DFT results

We ran DFT-r2SCAN on PbMnCa in P4/nmm, #129 and found that its largest atomic moment is 4.23 μB, its magnetisation is 0.00 T and its lead of parallel spins over the best other order is -210 meV per magnetic atom.
We ran DFT-r2SCAN on V2FeNiLiO8 in P-1, #2 and found that its largest atomic moment is 3.91 μB, its magnetisation is 0.00 T and its lead of parallel spins over the best other order is -7 meV per magnetic atom.
We ran DFT-PBE on SnNiCo3Mn3 in Pmm2, #25 and found that its largest atomic moment is 3.29 μB, its magnetisation is 1.59 T, its size of the spin polarisation at Fermi level is 83 % and its lead of parallel spins over the best other order is 82 meV per magnetic atom.
We ran DFT-r2SCAN on Mg2Mn2Fe6As5 in P4 and found that its largest atomic moment is 4.00 μB, its magnetisation is 0.44 T, its size of the spin polarisation at Fermi level is 50 % and its lead of parallel spins over the best other order is -72.8 meV per magnetic atom.
When ordered MnNiAs0.5P0.5 in P-4m2, #115 is calculated with DFT-r2SCAN, the largest atomic moment is 3.74 μB, the magnetisation is 1.11 T, the size of the spin polarisation at Fermi level is 98 % and the lead of parallel spins over the best other order is 194 meV per magnetic atom.
We ran DFT-r2SCAN on Mn2LuSi2 in I4/mmm, #139 and found that its largest atomic moment is 2.34 μB, its magnetisation is 0.00 T, its size of the spin polarisation at Fermi level is 0.0 % and its lead of parallel spins over the best other order is -32 meV per magnetic atom.
In experiments on Mn2YBaO5 (P4/nmm), the ordered moment is 2.91 μB (for Mn, powder neutron diffraction) and the saturation moment per atom is 0.1056 μB (powder, magnetization). When Mn2YBaO5 in P4/mmm, #123 is calculated with DFT-PBE, the largest atomic moment is 3.37 μB, the magnetisation is 0.00 T, the size of the spin polarisation at Fermi level is 0.0 % and the lead of parallel spins over the best other order is -168 meV per magnetic atom.
When Ru3V in P63/mmc, #194 is calculated with DFT-r2SCAN, the largest atomic moment is 0.52 μB, the magnetisation is 0.07 T, the size of the spin polarisation at Fermi level is 12 % and the lead of parallel spins over the best other order is 8 meV per magnetic atom.